DFT results

Q: What does r2SCAN give for hexagonal In3RuSn2Y3 (P-62m, No. 189)?
A: The E_above_hull is 0.0 meV atom⁻¹, the E_coh per atom is 4.26 eV per atom, the electronic DOS g(E_F) is 0.24 per eV per atom, the unenhanced Sommerfeld coefficient γ is 5.04 mJ/(mol K²), the density ρ is 7.22 g/cm³ and the ΔE_f with SOC is -0.671 eV per atom.

Task: estimate the r²SCAN+rVV10 result for monoclinic AsHgP (Cm, No. 8).
Answer: E_above_hull 41 meV atom⁻¹, E_coh per atom 2.41 eV per atom, electronic DOS g(E_F) 0.16 per eV per atom, unenhanced Sommerfeld coefficient γ 1.14 mJ/(mol K²), density ρ 7.45 g/cm³ and ΔE_f with SOC 0.031 eV per atom

Task: estimate the PBEsol+DMFT result for tetragonal Al2Co2IrRhTi2 (P-4m2, No. 115).
Answer: Sommerfeld coefficient 38.192 mJ/(mol K²)

Q: What does r²SCAN+rVV10 give for glassy CH (atomic ratio C:H = 80:20, 2.310 g/cc) (remark: a learned potential made the glass)?
A: The vibrational entropy at 300 K is 0.557 k_B per atom and the zero-point vibrational energy is 198 meV atom⁻¹.

Q: What does PBEsol+DMFT give for orthorhombic BiCoLa4Sb (Amm2, No. 38)?
A: The Sommerfeld coefficient is 13.888 mJ/(mol K²).

Q: What does r2SCAN give for orthorhombic La3Pd2Si4Zn2 (Immm, No. 71)?
A: The E_above_hull is 22 meV atom⁻¹, the E_coh per atom is 4.61 eV per atom, the electronic DOS g(E_F) is 0.41 per eV per atom, the unenhanced Sommerfeld coefficient γ is 10.6 mJ/(mol K²) and the density ρ is 6.39 g/cm³.

Task: estimate the r2SCAN result for monoclinic BiSb2Sc8 (C2/m, No. 12).
Answer: E_above_hull 113 meV atom⁻¹, E_coh per atom 4.16 eV per atom, electronic DOS g(E_F) 0.59 per eV per atom, unenhanced Sommerfeld coefficient γ 15.2 mJ/(mol K²), density ρ 5.21 g/cm³ and ΔE_f with SOC -0.546 eV per atom

Q: What does PBEsol+DMFT give for ZrVW2N2 (Amm2)?
A: The Sommerfeld coefficient is 9.342 mJ/(mol K²).

Task: estimate the r2SCAN result for cubic Bi3Ir3O11 (Pn-3, No. 201).
Answer: E_above_hull 0.0 meV atom⁻¹, E_coh per atom 4.60 eV per atom, electronic DOS g(E_F) 0.20 per eV per atom, unenhanced Sommerfeld coefficient γ 8.0 mJ/(mol K²), density ρ 11.03 g/cm³ and ΔE_f with SOC -1.042 eV per atom

Q: What does r2SCAN give for MgAgAs (Pnma)?
A: The E_above_hull is 100 meV atom⁻¹, the E_coh per atom is 2.83 eV per atom, the electronic DOS g(E_F) is 0.007 per eV per atom, the unenhanced Sommerfeld coefficient γ is 0.051 mJ/(mol K²) and the density ρ is 6.03 g/cm³.

Q: What does PBEsol+DMFT give for Z-phase CrNNb (-0.5% [110] uniaxial strain)?
A: The Sommerfeld coefficient is 2.994 mJ/(mol K²).

In experiments on La (Fm-3m), the volume is 37.30 Å³/atom (diffraction). In experiments on La (P63/mmc), the standard entropy is 57 J/(mol K) (298 K).
Task: estimate the PET-OMat, anharmonic (SCPH), at 300 K, on a structure that the potential relaxed and DFT didn't result for fcc lanthanum metal (La) (temperature: 300).
Answer: V(300 K) from SCPH with an ML potential 37.11 A^3/atom and vibrational entropy at 300 K from SCPH with a machine-learning potential 56.9 J/(mol K)

Experimentally, InSe (P63/mmc) has a heat capacity of 49.42 J/(mol K) (298.15 K, adiabatic calorimetry). Experimentally, InSe (R3m) has a standard entropy of 82.2 J/(mol K) (298.15 K, adiabatic calorimetry). Experimentally, InSe (phase not stated) has a linear thermal expansion coefficient of 12.4 10⁻⁶/K (along c, 300 K).
Q: What does PET-OMAD-S (machine-learned potential) give for orthorhombic InSe (indium(II) selenide) (Pnnm, No. 58)?
A: The lowest optical-branch frequency at the BZ center (negative for an imaginary mode) is 32.34 cm-1, the linear CTE α_avg (300 K) is 2.920 10⁻⁶/K, the heat-capacity-weighted average of the mode Grüneisen parameters at 300 K is 0.122, the isobaric heat capacity C_p at T = 300 K is 48.28 J/(mol K) and the entropy at 298.15 K is 85.58 J/(mol K).

Q: What does r2SCAN give for cubic MnMoSb (F-43m, No. 216)?
A: The E_above_hull is 284 meV atom⁻¹, the E_coh per atom is 3.67 eV per atom, the electronic DOS g(E_F) is 0.07 per eV per atom, the unenhanced Sommerfeld coefficient γ is 0.48 mJ/(mol K²), the density ρ is 8.87 g/cm³ and the ΔE_f with SOC is 0.131 eV per atom.

Task: estimate the PBEsol+DMFT result for tetragonal Co3Ni (P4/nmm, No. 129).
Answer: Sommerfeld coefficient 50.96 mJ/(mol K²)

Task: estimate the r2SCAN result for tetragonal Ag2BaP2 (I4/mmm, No. 139).
Answer: E_above_hull 66 meV atom⁻¹, E_coh per atom 3.44 eV per atom, electronic DOS g(E_F) 0.14 per eV per atom, unenhanced Sommerfeld coefficient γ 1.70 mJ/(mol K²) and density ρ 6.45 g/cm³